DFT results

MnSnTeO$_{6}$ (#163), at 600 kelvin
functional: r2SCAN+U
frequency ω at which the normalized cumulative κ$_{L}$ of 100 nm grains reaches 50%: 84 1/cm
frequency ω at which the normalized cumulative κ$_{L}$ of 100 nm grains reaches 90%: 263 1/cm

strontium tetraborate (SrB$_{4}$O$_{7}$) (#31)
functional: HSE06 hybrid DFT
lattice constant a: 10.726 angstrom
lab value: a = 10.724, b = 4.447, c = 4.239 Å (diffraction, on the paper's own axes)

Ni5Cu6 (C2/m), (100) surface, 12.2 Å film
functional: r2SCAN meta-GGA
mean nearest-neighbour (NN) spacing: 2.436 angstrom
height difference between the highest and lowest nuclei in the film: 11.38 angstrom
minimum interatomic distance: 2.374 angstrom

C$_{6}$H$_{15}$Cu$_{6}$NS$_{5}$ (#2)
functional: r2SCAN+rVV10
shortest H–C bond length: 1.09 angstrom
shortest N–C bond length: 1.17 angstrom
shortest C–S bond length: 1.82 angstrom
shortest Cu–C bond length: 1.88 angstrom
shortest N–Cu bond length: 1.92 angstrom
shortest Cu–S bond length: 2.20 angstrom

Y$_{6}$As$_{2}$Te$_{3}$S (#12)
functional: r2SCAN+rVV10
stiffness coefficient c$_{46}$: -10.4 GPa

In3GaO6 (Ia-3), electrons
functional: r2SCAN with spin–orbit coupling
Seebeck coefficient (1e+18 cm⁻³ doping, 900 K): -440 μV/K
Seebeck coefficient (1e+19 cm⁻³ doping, 900 K): -247 μV/K
Seebeck coefficient (1e+20 cm⁻³ doping, 900 K): -92 μV/K

Mg4PtZn2 (R-3m)
functional: r2SCAN meta-GGA
C$_{abs}$/V of a small sphere in water (400–700 nm): 14 μm²/μm³
C$_{abs}$/V of a small sphere in water (700–1350 nm): 3.6 μm²/μm³

RhCo$_{6}$Pt (#187)
functional: vdW-DF2
net magnetization: 1.4 μB/atom

rutile RuO$_{2}$(100)/double perovskite Ca$_{3}$WO$_{6}$(010)
functional: r2SCAN+rVV10
remark: this method failed a lab check: work of separation
interfacial work of separation: 2.31 J/m²

Mg$_{2}$In$_{3}$ (#166)
functional: r2SCAN meta-GGA
modulus of elasticity in shear: 15.9 GPa
elastic modulus: 42.7 GPa
Poisson's ratio (μ): 0.34
D$_{calc}$: 5.47 g/cm3
bulk modulus (K): 44.5 GPa
universal anisotropy index (5G_V/G$_{R}$ + K$_{V}$/K$_{R}$ − 6): 0.68

scheelite scandium vanadate, -0.75% (001) biaxial strain
functional: r2SCAN meta-GGA
calculated minimum direct band gap: 2.790 eV
lab value: unstrained ScVO4 (I41/amd): optical gap 3.49 eV (77 K, lowest band of the luminescence excitation spectrum)

monolayer BiOI/TiC(100) interface
functional: r2SCAN+rVV10 with HSE06 band edges
remark: this method failed a lab check: a barrier's change between two contacts, against spectra
n-SBH: -0.175 eV
p-SBH: 2.23 eV

Rh$_{5}$Pt$_{2}$ (#139)
functional: r2SCAN meta-GGA
modulus of elasticity in shear: 127 GPa
elastic modulus: 330 GPa

AgS2O6F2 (P21/c), (010) surface, ending in half a plane of F over O, half a plane of O, S, S, O, O, 2 O (out of 3 O), half a plane of F and 2 Ag
functional: r2SCAN meta-GGA
unoccupied surface-state depth (E$_{c}$ − E$_{ss}$): 0.50 eV
average surface stress (f$_{xx}$ + f$_{yy}$)/2 (positive in tension): 0.4 N/m

zinc tin phosphide (ZnSnP$_{2}$) (#115)
functional: r2SCAN meta-GGA
powder SHG coefficient: 78.1 pm/V
largest nonlinear optical coefficient d with fundamental and second harmonic polarised in the same direction: 107 pm/V
Miller's delta: 0.087 pm/V

SrMg$_{3}$SiN$_{4}$ (#88), substitutional Al impurity at the Si site
functional: r2SCAN with HSE06 band edges
remark: further charges may be stable
unpaired electron count at charge 0: 1
unpaired electron count at charge -1: 0.00

β-gallium(III) oxide, Pd$_\text{i}$ migration, neutral
functional: HSE06 hybrid DFT
migration barrier height along [0 1 0]: 0.45 eV

NbSi$_{3}$C$_{4}$ (#6), substitutional N impurity at the C site (site 1 of 8), substitution level 1/16
functional: r2SCAN meta-GGA
lattice constant a: 5.517 angstrom
length of lattice vector b: 3.116 angstrom
lattice parameter c: 10.46 angstrom
average bond length at the dopant site (4 nearest neighbors): 1.978 angstrom
per-atom volume change ΔV/V$_{0}$: -0.539 %

NiRh2Pt (I4/mmm)
functional: r2SCAN meta-GGA
formation energy: 0.0 eV per atom

YCoC2 (Amm2), neutral Co vacancy, Co-rich
functional: r2SCAN meta-GGA
unrelaxed formation energy E$_{f}$: 1.76 eV
change in total magnetic moment: 0.0 μB

LaNi$_{2}$BiSb (#129)
functional: r2SCAN meta-GGA
volume: 21 A^3/atom

Gd$_{4}$Te$_{7}$ (#3), pH: 7
functional: a Pourbaix diagram (r2SCAN, with tabulated energies of ions and oxides)
ΔG$_{pbx}$ (pH 7, 1.23 V): 4.44 eV per atom
atomic fraction lost to dissolution or gas evolution at pH 7 and 1.23 V (excluding O and H): 46 %
V(O-containing solid products)/V(parent) at pH 7, E = 1.23 V: 0.7

Hf2IrPd (Cmcm), (010) surface, 9.6 Å film
functional: HSE06 hybrid DFT
average DOS within approximately ±0.2 eV of the Fermi level: 0.582 states/eV per atom

LiCo(PO$_{4}$)(OH) (#2)
functional: HSE06 hybrid DFT
calculated lowest direct bandgap: 4.13 eV

CuAgGaBO$_{4}$ (#82)
functional: r2SCAN meta-GGA
remark: doubtful: the cell and its end members may not have kept one structure
enthalpy of mixing ΔH$_{mix}$ from the I$\bar{4}$ end members Ag$_{2}$GaBO$_{4}$ and Cu$_{2}$GaBO$_{4}$: 7.506 meV per atom

CaCoRhP$_{2}$ (#119)
functional: r2SCAN meta-GGA
net magnetization: 0.0 μB/atom

In$_{2}$Se$_{5}$ (#12)
functional: r2SCAN+rVV10
intralayer electron effective mass: 0.20 m_0
electron density-of-states effective mass: 0.40 m_0
300 K effective density of conduction-band states N$_{C}$: 6.4e+18 cm^-3
splitting between the lowest and second-lowest conduction bands: 0.79 eV
m$_{h}$*: 1.2 m_0
effective hole mass in the layer plane: 0.94 m_0

Ba3Cu2O4F2 (I4/mmm)
functional: r2SCAN+U
shortest Cu–O bond length: 1.98 angstrom
shortest Cu–F bond length: 2.60 angstrom
shortest Ba–O bond length: 2.70 angstrom

Cu$_{2}$MnTe$_{4}$ (#74)
functional: r2SCAN meta-GGA
total DOS at the Fermi energy calculated with SOC: 0.63 per eV per atom

A15 Nb$_{3}$Au(100)/X$_{1}$-La$_{2}$SiO$_{5}$(100)
functional: r2SCAN+rVV10
minimum interfacial distance: 2.08 angstrom
dipole potential step across the interface: 2.39 eV

Cs3UF6 (C2/m, monoclinic)
functional: r2SCAN+U shifted to the HSE06 gap
calculated offset of the absorption onset above the band gap: 1.95 eV
direct optical absorption onset E$_{onset}$ at 10 μm⁻¹: 8.51 eV
α$_{direct}$ at λ = 589 nm: 0.041 per μm
theoretical maximum power conversion efficiency of a 0.5 μm thick solar cell from direct absorption: 2.5 %

Al2SbAs (I-42d), interstitial As
functional: r2SCAN+rVV10 with HSE06 band edges
unpaired electron count at charge +2: 1
unpaired electron count at charge +1: 0.00
unpaired electron count at charge 0: 1
unpaired electron count at charge -1: 0.00